{"formula": "Rb2PdI2Br4", "sg": "I4/mmm, No. 139", "case": "holes in the valence band", "xc": "HSE06 + spin-orbit coupling", "300 K Seebeck coefficient when doped to 1e+18 carriers per cubic centimeter [uV/K]": 504, "300 K Seebeck coefficient when doped to 1e+19 carriers per cubic centimeter [uV/K]": 312, "300 K Seebeck coefficient when doped to 1e+20 carriers per cubic centimeter [uV/K]": 155, "300 K Seebeck coefficient when doped to 1e+21 carriers per cubic centimeter [uV/K]": 70}
{"formula": "HfAu4Zn2", "sg": "R-3m, No. 166", "xc": "r²SCAN", "average atomic basin volume of hafnium from Bader analysis [Å^3]": 13.1, "average atomic basin volume of gold from Bader analysis [Å^3]": 21.7, "average atomic basin volume of zinc from Bader analysis [Å^3]": 11.9}
{"formula": "Nd2AlO3N", "sg": "I4mm, No. 107", "measured": "volume 12.28 Å³/atom (diffraction)", "xc": "r²SCAN", "atomic volume [Å³ per atom]": 12.3}
{"formula": "PbZrO4", "sg": "P2/c, No. 13", "case": "temperature: 300, grain: 20", "xc": "Boltzmann equation in r2SCAN", "orientation-averaged phonon thermal conductivity at room temperature from r²SCAN Boltzmann transport calculations [W/m·K]": 8.97, "lattice thermal conductivity along the least conductive direction at room temperature (BTE, r2SCAN) [W/m·K]": 6.97, "max/min LTC anisotropy at room temperature (DFT-r2SCAN + BTE)": 1.48, "r2SCAN BTE mode-averaged phonon linewidth normalized by frequency at room temperature [%]": 1.75, "relative coherence contribution to the lattice thermal conductivity at room temperature (BTE, r2SCAN) [%]": 4.08, "mean phonon thermal conductivity κ_ph at room temperature and 20 nm grain size calculated with the r2SCAN functional [W/m·K]": 3.61}